Calculated properties

Within HISS+SOC, Hg4Zn3Se2Te5 (space group R3m) is found to have a volume of 30.1 Å³ per atom.
When RuAl (Pm-3m) is measured, the volume is 13.39 Å³/atom (diffraction). Within rSCAN, B2 RuAl (space group Pm$\bar{3}$m) is found to have a volume of 13.3 Å³ per atom.
Zr2Ni3Pd6Sn (space group P63/mmc) was studied in DFT-r2SCAN, where its volume equals 15.0 Å³ per atom.
Within DFT-r2SCAN, orthorhombic YScCu$_4$ (space group Immm) is found to have a volume of 16.9 Å³ per atom.
orthorhombic Cu$_2$MgSiSe$_2$S$_2$ (space group Pmn2$_1$) was studied in r2SCAN+rVV10, where its volume equals 20.0 Å³ per atom.
Within r2SCAN+rVV10, orthorhombic ordered Sn$_{0.5}$Ge$_{0.5}$O$_2$ (space group Cmmm) is found to have a volume of 10.7 Å³ per atom.
Within DFT-HSE06, LiGeSi7 (space group P-43m) is found to have a volume of 18.7 Å³ per atom.
cubic Mn$_4$CoIr$_7$Al$_4$ (space group P$\bar{4}$3m) was studied in SevenNet-0 (machine-learned potential), where its volume equals 13.8 Å³ per atom.